Calculated properties

Within HSE06, MgSi₂₃ (space group Pm3̄n) is found to have a computed min. direct gap of 0.14 eV, a computed band gap in the presence of spin-orbit coupling of 0.12 eV and a computed minimum direct band gap with spin-orbit coupling of 0.12 eV.

Na₄NiTeO₆ (space group P1̄) was studied in HSE06, where its computed min. direct gap equals 3.92 eV and its computed band gap in the presence of spin-orbit coupling equals 3.86 eV.

Within HSE06, CuSc₂NpO₈ (space group C2/m) is found to have a computed min. direct gap of 2.08 eV, a computed band gap in the presence of spin-orbit coupling of 1.82 eV and a computed minimum direct band gap with spin-orbit coupling of 2.05 eV.

Within HSE06, CsCaBiO3 (space group P21/m) is found to have a computed min. direct gap of 3.72 eV, a computed band gap in the presence of spin-orbit coupling of 3.42 eV and a computed minimum direct band gap with spin-orbit coupling of 3.56 eV.

A random substitutional alloy of Cu₃Sb₀.₅As₀.₅S₄ (space group I4̄2m) was studied in HSE06, where its computed min. direct gap equals 0.63 eV and its computed bowing constant of the band gap equals 0.01 eV.

VOF (space group Pnma) was studied in HSE06, where its computed min. direct gap equals 3.24 eV.

Bi₂MgMnO₆ (space group R3) was studied in HSE06, where its computed min. direct gap equals 2.97 eV and its computed band gap in the presence of spin-orbit coupling equals 2.79 eV.

Within G0W0 from r2SCAN, cotunnite-type PbBr₂ (lattice parameters and atomic positions from r2SCAN+rVV10) is found to have a computed min. direct gap of 4.82 eV. In the lab, it shows an optical gap of 3.93 eV (8 K, two-photon excitation spectroscopy).

Within HSE06, RbTlGe2Te3 (space group P213) is found to have a computed min. direct gap of 1.78 eV and a computed band gap in the presence of spin-orbit coupling of 1.34 eV.

Within HSE06, K2SnO2 (space group P212121) is found to have a computed min. direct gap of 3.17 eV, a computed band gap in the presence of spin-orbit coupling of 3.17 eV and a computed minimum direct band gap with spin-orbit coupling of 3.17 eV.

Li₂CdW₂O₈ (space group P1̄) was studied in HSE06, where its computed min. direct gap equals 4.87 eV, its computed band gap in the presence of spin-orbit coupling equals 4.62 eV and its computed minimum direct band gap with spin-orbit coupling equals 4.83 eV.

Within HSE06, Be5C2N6 (space group C222) is found to have a computed min. direct gap of 4.32 eV, a mass density of 3.20 g/cc and a ΔE vs. competing phases of 452 meV/atom.

Within HSE06, Mg2ZnTe3 (space group Cc) is found to have a computed min. direct gap of 2.85 eV, a mass density of 4.28 g/cc and a ΔE vs. competing phases of 11 meV/atom.

Within HSE06, CuSe3O9 (space group Cc) is found to have a computed min. direct gap of 3.87 eV.

Within HSE06, KAgMoBr₆ (space group C2/c) is found to have a computed min. direct gap of 0.62 eV.

Within PBE0, A-type La₂O₃ is found to have a computed min. direct gap of 6.15 eV. Experiment gives La2O3 (C-form, Ia-3) an optical gap of 5.6 eV (film, onset of strong absorption, UV absorption edge).

Within HSE06, Li₂CaThS₄ (space group P2/m) is found to have a computed min. direct gap of 2.96 eV, a computed band gap in the presence of spin-orbit coupling of 2.95 eV and a computed minimum direct band gap with spin-orbit coupling of 2.95 eV.

SnSiSe₃ (space group Cc) was studied in HSE06, where its computed min. direct gap equals 1.47 eV and its computed band gap in the presence of spin-orbit coupling equals 1.29 eV.

Within HSE06, RbHoSeS (space group R3m) (remark: 4f levels left out) is found to have a computed min. direct gap of 3.67 eV.

Within HSE06, RbLaCdTe₃ (space group Cmcm) is found to have a computed min. direct gap of 2.40 eV.

C₈H₆Mn₂O₆S₃ (space group P2₁/m) was studied in HSE06, where its computed min. direct gap equals 3.72 eV and its computed band gap in the presence of spin-orbit coupling equals 3.69 eV.

Within HSE06, Co2Sc2O7 (space group I41/a) is found to have a computed min. direct gap of 2.32 eV.

Ba₃TmRu₂O₉ (space group P6₃/mmc) was studied in HSE06 (remark: 4f levels left out), where its computed min. direct gap equals 1.67 eV.

Within r2SCAN+U, CrTiF₆ (space group C2/m) is found to have a computed min. direct gap of 1.27 eV.